formula	symmetry	system	experiment	method	volume [Å³/atom]
K2Pu3O8(SeO3)2	P-1, no. 2	-	-	DFT (r2SCAN)	16.8
Mg2Ta2O7	C2/m, no. 12	-	-	MS2	13.5
ZnInGeAs3	Cm, no. 8	biaxial ε∥ = +3%, (001) plane	-	MACE-MPA-0 (machine-learned potential)	26.4
Ba2PbWO6	C2/m, no. 12	-	-	DFT (PBEsol)	15.9
HfBi2	P4/nmm	-	-	hybrid DFT (HSE06)	26.8
elpasolite Rb2NaBiF6	-	-	volume 18.24 Å³/atom (diffraction)	DFT (r2SCAN)	18.1
V8Sn	I4/mmm, no. 139	-	-	DFT (r2SCAN)	14.2
Sr2ZnAsN	P2_1/m, no. 11	-	-	DFT (r2SCAN)	22.6
Rb2SrCdP2	P-4m2, no. 115	-	-	PET-OMAD-S (machine-learned potential)	30.4
C15H8Co2MoO8	P-1, no. 2	-	-	r2SCAN+rVV10	11.7
K3Sm3HfS8	R-3m	-	-	r2SCAN+rVV10	27.4
AuGa	Pnma, no. 62	-	volume 17.14 Å³/atom (diffraction)	DFT (PBEsol)	17.3
K3Tl3CdI8	R-3m, no. 166	-	-	r2SCAN+rVV10	44.4
Cr2GaGe	I4/mmm	-	-	DFT (r2SCAN)	14.8
Sr2LuBiO6	P2_1/c, no. 14	-	-	DFT (r2SCAN)	14.5
Zr2TiO6	P2_1/c, no. 14	-	-	DFT (r2SCAN)	11.3